First-principles data

Task: estimate the r2SCAN+rVV10 result for PuSmSbI₂ (P3m1, no. 156) (remark: 4f levels left out).
Answer: distance to the convex hull 5 meV per atom, Fermi-level density of states 0.47 per eV per atom, bare linear specific-heat coefficient γ_b 5.50 mJ/(mol K²), mass per unit volume 7.06 g/cm^3 and net magnetic moment excluding 4f moments 5.71 μB per formula unit

Q: What does r2SCAN+U, harmonic give for β-Li2TiO3 (C2/c)?
A: The first phononic bandgap edge ratio f_upper/f_lower from r2SCAN+U (1 when there is no gap) is 1, the zero-point energy (r2SCAN+U) is 72.0 meV per atom, the phonon entropy at 298 K calculated with r²SCAN+U is 92.4 J/(mol K) and the C_V/V (r2SCAN+U, harmonic, T = 298 K) is 3.49 MJ/(m³·K).
Measurements on Li2TiO3 (C2/c) find a standard entropy of 91.74 J/(mol K) (298.15 K, National Bureau of Standards selected value).